2H-carborundum / PBE / minimum optical phonon frequency ω_min at the Γ point (imaginary modes negative) 257.1 cm-1 / ε∞ (isotropic average) 7.075 / polarization-averaged long-wavelength refractive index 2.660 / birefringence (ne − no) 0.069; vs measured: electronic permittivity = 6.51 (2H, in the basal plane), refractive index = 2.6686 (2H, at 500 nm); SiC (6-layer polytype, P63mc): size of the birefringence = 0.043 (at 589 nm, Thibault's sodium-light value)
YPt2 [Fd-3m] / r²SCAN / spectral bandwidth of optical hyperbolicity 0.00 eV / C* 5 / CIELAB lightness 84 / CIE a* -4 / b* component in CIE L*a*b* color space 1 / smallest principal plasma frequency ħω_p 3.73 eV
BaRh2B2 [I4/mmm] / PBEsol / mass per unit volume 7.14 g/cm3 / density of states at the Fermi level 0.24 per eV per atom
Nb2TaC3 [P-3m1], in the Hf2TaC3 lattice / PBEsol / density of states within about 0.2 eV of the Fermi energy 0.346 states/eV per atom / directionally averaged bare plasma frequency 6.707 eV / free-carrier plasma energy in the ab plane 6.740 eV / c-axis Drude plasma frequency 6.640 eV / ⟨ρλ⟩ (orientational average) 8.308 10⁻¹⁶ Ω m² / ρλ figure of merit for basal-plane transport 8.237 10⁻¹⁶ Ω m²
β-InSe [P63/mmc], sheet, 1 layer / PBE+D3(BJ) / cleavage energy Ecl 0.30 J m⁻²
LiFeCr2O6 [R3] / r2SCAN+U (remark: the magnetic order is undecided) / maximum magnetic moment on an individual atom 3.88 μ_B / saturation magnetization 0.12 T / unsigned degree of spin polarisation at EF 100 % / magnetic energy difference ΔE = E_other − EFM (lowest-energy other order) -6 meV per magnetic atom
B2SeS [R-3m] / r²SCAN / mass per unit volume 3.49 g/cm3 / E_compound − E_competing phases 42 meV per atom / cohesion energy 4.76 eV per atom
ThMnNi4 [Pmma] / r²SCAN / V/N 14.5 Å³/atom
SbAsO3 [P21/c] / r2SCAN, of the electrons alone, at long wavelengths / birefringence 0.109 / n 2.021
Hf3Mo3SiAs2 [P-62m] / r²SCAN / V/N 16.6 Å³/atom
La2As [I4/mmm], (101) surface / PBE / surface energy per unit area 0.80 J m⁻²
Na4B2O3Te2 [P321] / PBE / mass per unit volume 3.23 g/cm3 / E_compound − E_competing phases 118 meV per atom / cohesion energy 4.31 eV per atom
SrBi3O4Br3 [I4mm] / rev-vdW-DF2 / V/N 20.8 Å³/atom
InAl2P2As [I-4m2] / PET-OMat-S+D3(BJ) (machine-learned potential) / formation enthalpy -0.39 eV per atom
GeSiC2 [R3m] / PBE / calculated VBM–CBM gap 0.35 eV
Pb2OF2 [P42/mcm] / r2SCAN+rVV10 / mass per unit volume 7.80 g/cm3 / E_compound − E_competing phases 26 meV per atom / cohesion energy 4.20 eV per atom; vs measured: Pb2OF2 (phase not stated): density = 8.16 g/cm³ (tetragonal)
Li5Ir2AlSi2 [R-3m] / r²SCAN / mass per unit volume 5.85 g/cm3 / E_compound − E_competing phases 100 meV per atom / density of states at the Fermi level 0.29 per eV per atom
lutetium oxide chloride [P4/nmm] / r2SCAN+rVV10 / magnetization M 0.00 μB per atom
Pb2MgTeO6 [R3] / DD-r2SCANH with spin-orbit coupling / DD-r2SCANH minimum direct gap minus fundamental gap 0.00 eV
cubic Laves phase Au2Bi / PBEsol / V/N 20.9 Å³/atom; vs measured: volume = 20.87 Å³/atom (diffraction)
cubic ZrO2 [Fm-3m] / PBE / static relative permittivity 48.3; vs measured: static permittivity = 27.2 (cubic)
BiBr2Cl [Cmcm] / HSE06+D3 / V/N 27.3 Å³/atom
Dy2InGe2 [P4/mbm] / r²SCAN / mass per unit volume 8.63 g/cm3 / E_compound − E_competing phases -1 meV per atom / density of states at the Fermi level 0.45 per eV per atom
InGaB2N4 [P-42m] / PBE / minimum optical phonon frequency ω_min at the Γ point (imaginary modes negative) 174.8 cm-1 / ε∞ (isotropic average) 6.506